DFT results

Crystal, Space group, Case, Functional, Result, experiment
lunar caustic, No. 19, -, HSE06+D3, volume per atom 13.4 Å^3/atom, AgNO3 (Pbca): volume 12.97 Å³/atom (diffraction)
LiFeHf2O6, R3, on the lattice of LiFeTi2O6, GGA-PBEsol, softest optical mode frequency at q = 0 (negative if unstable) 131.0 1/cm, -
YCu5S4, C2/m, -, r2SCAN+rVV10, magnetic moment 0.00 μB per atom, -
LaPt2Al, No. 166, -, HSE, theoretical electronic band gap 0.00 eV, -